| Formula | Space group | System | Theory | Remark | Result | experiment |
|---|---|---|---|---|---|---|
| C4H11BBrF4N | P2_1/m, #11 | - | r2SCAN+rVV10 | - | absolute value of the nuclear quadrupole coupling constant of nitrogen 0.424 MHz; frequency of the uppermost N NQR line 0.377 MHz; main component Vzz of the EFG tensor at Br 80.0 ×10²¹ V/m²; quadrupole asymmetry parameter for bromine 0.06; absolute value of the nuclear quadrupole coupling constant of bromine 597 MHz; frequency of the uppermost Br NQR line 299 MHz | - |
| Bi3InS6 | Cmc21 | - | r2SCAN+rVV10 | - | stiffness coefficient c44 18.9 GPa; stiffness coefficient c55 13.5 GPa; stiffness coefficient c66 13.1 GPa | - |
| RuPt3Ni2 | P3m1, #156 | keeping the RuCo3Ni2 lattice | r²SCAN | - | lowest zone-center optical phonon frequency (negative if imaginary) 56.82 cm-1 | - |
| Ca4TiN4 | P-1, #2 | antisite Ti on the Ca sublattice, 2i, frac. coords. 0.26 0.77 0.52, growth conditions minimizing the defect's E_form | r2SCAN with HSE06 band edges | further charges may be stable | formation energy E_f of the defect with charge +2 for a Fermi level at the top of the valence band -3.13 eV; formation energy E_f of the defect with charge +1 for a Fermi level at the top of the valence band -1.22 eV | - |
| Sr3Ca3Au4 | Amm2, #38 | - | r²SCAN | - | ε2 at 3 eV excluding the intraband (Drude) term 2.1; ε2 at 5 eV excluding the intraband (Drude) term 3.6 | - |
| Ca3GeSe4 | Pmm2, #25 | - | r2SCAN and r2SCAN+rVV10 | signs depend on the cell's orientation | ionic part of the EO coefficient r51 92.7 pm/V; ionic part of the EO coefficient r33 8.15 pm/V; ionic part of the EO coefficient r13 1.06 pm/V; ionic part of the EO coefficient r42 2.91 pm/V; ionic part of the EO coefficient r23 0.20 pm/V | - |
| PbLa2Se4 | I-42d, #122 | (100)-oriented surface | r2SCAN+rVV10 | - | surface ionization energy 5.1 eV | - |
| SrSe (100) [Fm-3m]/SrCaSn (001) [Pnma], fit 2 | - | - | r2SCAN+rVV10 with HSE06 band edges | - | VBO (film relative to the substrate) -2.51 eV; CBO (film relative to the substrate) -0.186 eV | - |
| cubic CsGeBr3 | - | - | r2SCAN+rVV10 | - | energy above the hull (EAH) 8 meV per atom; atomization energy per atom 3.09 eV/atom; volumetric mass density 4.46 g/cc | - |
| Ba2Mn2F11 | P32 | - | r2SCAN+U | - | stiffness coefficient c11 60.9 GPa; stiffness coefficient c12 25.1 GPa; stiffness coefficient c13 29.2 GPa; stiffness coefficient c33 77.6 GPa; stiffness coefficient c44 21.4 GPa; stiffness coefficient c14 2.5 GPa | - |
| Mg2TaMoO6 | P2_1/m, #11 | - | r2SCAN+U | - | main component Vzz of the EFG tensor at Ta 37.6 ×10²¹ V/m²; quadrupole asymmetry parameter for tantalum 0.20; absolute value of the nuclear quadrupole coupling constant of tantalum 2880 MHz; frequency of the uppermost Ta NQR line 615 MHz; main component Vzz of the EFG tensor at Mo -6.27 ×10²¹ V/m²; quadrupole asymmetry parameter for molybdenum 0.58 | - |
| Eu3B2S6 | C2/c, #15 | - | r²SCAN | - | electron density-of-states effective mass 0.36 m_0; Nc at 300 K 5.4e+18 per cm³; energy offset of the next same-spin conduction band 0.49 eV; exchange splitting between the conduction band minima of the two spin channels 0.57 eV; hole eff. mass 49 m_0; mdh* 21 m_0 | - |
| CaInSe2 | P4/mmm | - | r2SCAN+rVV10 | - | volume-specific absorption cross-section σ_abs/V of a small sphere in H₂O (400–700 nm) 5.4 μm²/μm³; volume-specific absorption cross-section σ_abs/V of a small sphere in H₂O (700–1350 nm) 25 μm²/μm³ | - |
| YCu2Au4Al | R-3m, #166 | - | r²SCAN | - | electron occupation of the 4d subshell per yttrium atom 2.1; occupied Y 4d band center relative to the Fermi level -2.74 eV; electron occupation of the 3d subshell per copper atom 9.8; occupied Cu 3d band center relative to the Fermi level -2.57 eV; electron occupation of the 5d subshell per gold atom 9.6; occupied Au 5d band center relative to the Fermi level -5.22 eV | - |
| K2ScH5 | P4/mmm, #123 | - | r²SCAN | - | hole effective mass mh* harmonically averaged over directions 2.568 m_0; polycrystalline shear modulus in the Voigt-Reuss-Hill approximation 9.38 GPa; modulus of elasticity (Hill average) 23.44 GPa; elastic constant C11 30.66 GPa; elastic constant C12 2.27 GPa | - |
| wurtzite AlN | P6_3mc, #186 | NM calculation | r2SCAN+rVV10 | - | V/N 10 Å³ per atom | AlN (P63mc): volume 10.43 Å³/atom (diffraction) |
| CsS2AtO8 | C2/m, #12 | - | r²SCAN | - | E_f -1.4 eV/atom | - |
| CaCo6O12 | C2/c | - | r2SCAN+U | - | E_f -1.2 eV/atom | - |
| IrO2 (110) [P4_2/mnm] with a MoO2 (001) [P4_2/mnm] overlayer | - | - | r2SCAN+rVV10 | - | ideal work of separation (W_sep) 1.78 J m-2; d_min (film–substrate) 1.97 angstrom; contact potential difference Φ(film) − Φ(substrate) -1.04 eV | - |
| YAuBi2 | P4/nmm, #129 | - | r2SCAN+rVV10 | - | electron occupation of the 4d subshell per yttrium atom 2.2; occupied Y 4d band center relative to the Fermi level -2.68 eV; electron occupation of the 5d subshell per gold atom 9.7; occupied Au 5d band center relative to the Fermi level -4.87 eV; electron occupation of the 6s subshell per bismuth atom 1.8; occupied Bi 6s band center relative to the Fermi level -11.15 eV | - |
| KTl2InCl6 | R-3 | - | r2SCAN+rVV10 | - | basal-plane hole effective mass 2.4 m_0; hole effective mass along c 3.4 m_0 | - |
| WGa2 | Cmcm, #63 | keeping the WAl2 lattice | HSE | - | lowest zone-center optical phonon frequency (negative if imaginary) 104.1 cm-1 | - |
| melt-quenched amorphous As29Te56Se15 | - | - | r2SCAN+rVV10 | a learned potential made the glass | harmonic phonon specific heat at 500 K 0.235 J/g·K; harmonic phonon specific heat at 600 K 0.235 J/g·K | - |
| Ti3Fe2Pd | P4/mmm | - | GGA-PBEsol | - | V/N 13 Å³ per atom | - |
| MnGaSe3 | Cmc2_1, #36 | temp. 600 K | r2SCAN+rVV10 | - | phonon frequency below which 50% of the heat is carried 46 cm-1; phonon frequency below which 90% of the heat is carried 95 cm-1 | - |
| LaIrIn4Ga | P4/mmm, #123 | - | r²SCAN | - | electronic density of states at the Fermi level N(EF) 0.32 per eV per atom | - |
| MnFe14Ir | Cmmm, #65 | - | r²SCAN | - | absolute local spin moment on Mn including SOC 3.45 Bohr magnetons; absolute local spin moment on Ir including SOC 0.66 Bohr magnetons; net spin moment μS from a spin-orbit calculation 42.23 μB per formula unit | - |
| Ca2(O2)F2 | C2/m, #12 | - | r²SCAN | - | rigidity modulus 44.9 GPa; E 116 GPa; Poisson ratio (ν) 0.29; volumetric mass density 3.18 g/cc; inverse volume compressibility 94.3 GPa; universal elastic anisotropy index 0.41 | - |
| CaAu6Ga3 | P1 | - | r²SCAN | - | average atomic basin volume of calcium from Bader analysis 14.2 Å³; average atomic basin volume of gold from Bader analysis 24.1 Å³; average atomic basin volume of gallium from Bader analysis 14.5 Å³ | - |
| NiPt3O8 | R-3m, #166 | - | r²SCAN | - | r2SCAN Eg w/o SOC 0.84 eV | - |
| BeSe | P4/nmm | -1% uniaxial strain along [100] | HSE06+D3 | - | lowest zone-center optical phonon frequency (negative if imaginary) 137.0 cm-1 | - |
| Cu3SbSe4 | I-42m | (112) surface | r²SCAN | - | specific surface energy 0.3 J m-2 | - |